* 2H graphite (carbon), +2.4% biaxial strain in the (0001) plane: DFT (LDA) average volume per atom 9 Å^3/atom [measured: unstrained C (P63/mmc): volume 8.82 Å³/atom (diffraction)]
* Cs2Pb3S4 (#72): DFT-PBE average volume per atom 39 Å^3/atom
* Si: the Si(001) surface with 3 Al and 1 O added, structure 3eed07: PBEsol total energy change from the initial state -0.60 eV
* K2TlVO4 (#37): DFT-r2SCAN net magnetization 0.0 Bohr magnetons per atom
* BiCdO2Cl (P21/m): r2SCAN+D4 E_f -1.4 eV/atom
* CrO(OH) (R3m): DFT-r2SCAN E_f -1.9 eV/atom [measured: Cr2O3(H2O) (phase not stated): formation enthalpy -360 kcal/mol (298 K)]
* Lu2Ru2O7 (Fd-3m): DFT-r2SCAN current spin polarization P (maximized over direction) 0.0 %, maximum altermagnetic spin splitting 0.00 eV, average altermagnetic spin splitting 0.000 eV, energy gain of the most stable altermagnetic configuration over the lowest non-altermagnetic one 0.0 meV per magnetic atom
* ordered Sc0.5In0.5N (#115), -2% biaxial strain in the (001) plane: DFT (LDA) energy relative to the unstrained structure 5.301 meV/atom, mean biaxial stress (tension positive) -3.002 GPa
* (SCl2)(POCl3) (P21/m): r2SCAN+D4 D_calc 2.01 g cm⁻³
* LiY2MgRh8 (#115): anisotropic Eliashberg theory in r2SCAN superconducting transition temperature from anisotropic Eliashberg theory with the r2SCAN functional 8.1 K
* Mn3CrO6 (#206): PBE0 average volume per atom 10 Å^3/atom
* KNiCoTe2 (#119), double counting: fixed, kelvin: 600: PBEsol+DMFT at 600 K with a fixed double counting DMFT magnetic-ion character of the band-edge states (lesser of the two edge values, 0 if there is no gap or a broad band defines it) 0.0 %
* sodium selenide (#225), on the lattice of Na2S: DFT-HSE06 calculated min. direct gap 3.427 eV
* CuSiBO4 (#82): DFT-r2SCAN E_f -2.2 eV/atom
* InBS3 (Cc): DFT-r2SCAN D_calc 3.85 g cm⁻³, decomposition energy (negative if stable) 82 meV/atom, cohesive energy 4.04 eV/atom
* cubic K2PtBr6 (Fm-3m), (111) surface, 18.3 Å film: HSE06@PBE calculated min. direct gap 2.258 eV
* CsK3Cl4 (Pm-3m): DFT-PBE polycrystalline shear wave velocity 1.882 km/s, Debye temperature from elastic wave velocities 189.3 K
* Cs2AgIrCl6 (Fm-3m): DFT-PBE D_calc 4.68 g cm⁻³, decomposition energy (negative if stable) 34 meV/atom, cohesive energy 3.12 eV/atom
* TiO2 (P2/m): DFT-r2SCAN D_calc 4.14 g cm⁻³, decomposition energy (negative if stable) 41 meV/atom, cohesive energy 6.74 eV/atom [measured: TiO2 (phase not stated): cohesive energy 6.45 eV per atom (heats of formation); TiO2 (rutile, P42/mnm): density 4.26 g/cm³ (white pigment)]
* Ti5CP4 (C2/m), neutral P vacancy (site 1 of 2), 30-atom cell: DFT-PBEsol average outward displacement of the defect's nearest neighbors 0.120 Å, max. displacement of host atoms 0.144 Å
* sodium trioxovanadate(V) (#7): DFT-r2SCAN E_f -2.4 eV/atom [measured: NaVO3 (C2/c): formation enthalpy -1145.8 kJ/mol (298 K)]
* L21 TaRu2Ga: DFT-PBEsol (remark: without LO-TO splitting) maximum zone-center phonon frequency (no LO-TO splitting) 245 1/cm
* Li2CoF4 (#139): a learned potential, harmonic, on a structure that the potential relaxed and DFT didn't minimum optical mode frequency at Γ from a machine-learning force field (MLFF, imaginary modes negative) 49 1/cm, highest zone-centre mode wavenumber from an ML force field neglecting LO/TO splitting 491 1/cm, lowest phonon frequency at cell-doubling wavevectors from a machine-learning potential (negative if imaginary) -86 1/cm, MLIP minimum phonon frequency ω_min (negative if imaginary, otherwise 0) -86 1/cm, highest phonon wavenumber calculated with a machine-learning force field 616 1/cm
* ordered Rb0.5K0.5NbO3 (#123), +1.6% uniaxial strain along [001]: DFT (LDA) calculated energy gap 1.3 eV